Calculated properties

Crystal; Symmetry; System; measured; Theory; Remark; Result
hexagonal WC; P-6m2, no. 187; biaxially strained by +1.5% in the (10-10) plane; "unstrained WC (hexagonal WC, P-6m2): a = 2.906, c = 2.837 Å (ceramic, X-ray diffraction); unstrained WC (hexagonal, P-6m2): density = 15630 kg/m³"; DFT (PBEsol); -; "unit-cell edge length c 2.871 Å; density 15.48 g/cm³; mean nearest-neighbor separation 2.199 Å; shortest C–neighbor distance in the first coordination shell 2.199 Å; maximum first-shell bond length around carbon 2.213 Å; out-of-plane strain normal to (10-10) -0.873 %"
PbTiO3; P4mm, no. 99; -; a = 3.904, c = 4.151 Å (tetragonal); DFT (PBEsol); doubtful; unit-cell edge length c 4.180 Å
AlN; -; biaxially strained by -0.5% in the (10-10) plane; "unstrained AlN (2H, P63mc): density = 3.26 g/cm³; unstrained AlN (wurtzite, P63mc): a = 3.11, c = 4.97 Å"; DFT (PBEsol); -; "unit-cell edge length c 4.964 Å; density 3.270 g/cm³; mean nearest-neighbor separation 1.888 Å; shortest N–neighbor distance in the first coordination shell 1.888 Å; maximum first-shell bond length around nitrogen 1.899 Å; out-of-plane strain normal to (10-10) 0.325 %"